[r2SCAN] Pd6AuSb in No. 187: occupation n_4d per Pd atom = 9.4, palladium 4d band centre (filled states only, Fermi level at zero) = -2.45 eV, occupation n_5d per Au atom = 9.7, gold 5d band centre (filled states only, Fermi level at zero) = -4.00 eV, occupation n_5s per Sb atom = 1.6, antimony 5s band centre (filled states only, Fermi level at zero) = -10.03 eV
[WC] PdCuO2 in No. 166: mean density of states in a window of roughly ±0.2 eV centred on EF = 0.799 states/eV per atom, average electron speed at the Fermi level = 2.985 10⁵ m/s
[r2SCAN+rVV10] cubic BP(110) grown on cubic CdSe(110), lattice match 2: work of interfacial separation = 0.713 J m⁻², shortest distance across the interface = 2.15 angstrom, interfacial dipole shift = 1.03 eV
[r2SCAN+rVV10] Ba3Pd2P2 in No. 71: G-modulus = 20.0 GPa, Young's modulus = 52.8 GPa, Poisson's coefficient ν = 0.32, ρ = 5.95 g/cc, modulus of hydrostatic compression = 48.3 GPa, universal anisotropy index A^U = 0.50
[r2SCAN with HSE06 band edges] SrCuSF in No. 129, substitutional vanadium on the copper site, in the growth regime where the defect forms most readily (remark: further charges may be stable): defect formation energy ΔHD,q (q = +2, EF = EV) = 0.99 eV, defect formation energy ΔHD,q (q = +1, EF = EV) = 1.61 eV, defect formation energy ΔHD,q (q = 0, EF = EV) = 3.41 eV, defect formation energy ΔHD,q (q = -1, EF = EV) = 5.69 eV, defect formation energy ΔHD,q (q = -2, EF = EV) = 8.69 eV
[r2SCAN+rVV10] Cs2RbK2CuSb2 in No. 166: valence-band hole effective mass within the ab plane = 4.0 m₀, mh* along c = 1.7 m₀
[r2SCAN] CaMgSn in Pnma: phonon free energy at 50 K = 28 meV/atom, phonon free energy at 100 K = 23 meV/atom, phonon free energy at 200 K = 3 meV/atom, phonon free energy at 298 K = -29 meV/atom, phonon free energy at 600 K = -170 meV/atom, phonon free energy at 1000 K = -416 meV/atom
[r2SCAN + SOC] germanium(II) selenide in No. 166 (remark: The undoped crystal's own electrons and holes change the coefficient by 10 μV/K or more up to 10¹⁹ per cm³ at 300 K, up to 10²⁰ at 600 K and up to 10²⁰ at 900 K, and the second set's often at heavier doping and lower temperature too. Those values, of which some even have their sign reversed, hang on the gap, and on giving electrons and holes the same relaxation time. r2SCAN usually makes a gap too narrow. HSE06 gives these bands a gap of 0.23 eV): intrinsic Seebeck coefficient along the a axis at room temperature = -191 μV K⁻¹, intrinsic Seebeck coefficient along the a axis at 600 K = -116 μV K⁻¹, intrinsic Seebeck coefficient along the a axis at 900 K = -90 μV K⁻¹, intrinsic Scc(300 K) = -8 μV K⁻¹, intrinsic Scc(600 K) = -26 μV K⁻¹, intrinsic Scc(900 K) = -34 μV K⁻¹
[r2SCAN] LaPd2Zn9 in No. 141: formation energy from the elements = -0.4 eV atom⁻¹
[r2SCAN] Zr6In2H in Fm-3m: occupation n_1s per H atom = 1.1, hydrogen 1s band centre (filled states only, Fermi level at zero) = -6.41 eV
[an estimate of Ce³⁺'s light (PBEsol ΔSCF and a learned potential's force constants, scaled to measurement)] Li8Ba3Ca3Si4N12 in No. 3: estimated Ce³⁺ 5d→4f emission energy = 1.94 eV
[r2SCAN+rVV10] PuH2Cl in R-3m: G-modulus = 25.0 GPa, Young's modulus = 61.6 GPa, Poisson's coefficient ν = 0.23, ρ = 7.61 g/cc, modulus of hydrostatic compression = 31.9 GPa, universal anisotropy index A^U = 3.8
[r2SCAN] Y2Ir5GaB2 in No. 127: reflectivity at 450 nm = 50 %, reflectivity at 550 nm = 49 %, reflectivity at 633 nm = 50 %, reflectivity at 650 nm = 50 %
[r2SCAN+D3(BJ)-ATM] TiTaPdAl3 in No. 38: formation energy from the elements = -0.5 eV atom⁻¹
[r2SCAN] VWRhPt in No. 47: Rh-site Vzz = -1.74 ×10²¹ V/m², Rh quadrupolar asymmetry parameter ηQ = 0.43
[r2SCAN+U+rVV10] NaTi2I6 in No. 5: average Bader charge of Na = 0.87 e, average Bader charge of Ti = 1.52 e, average Bader charge of I = -0.65 e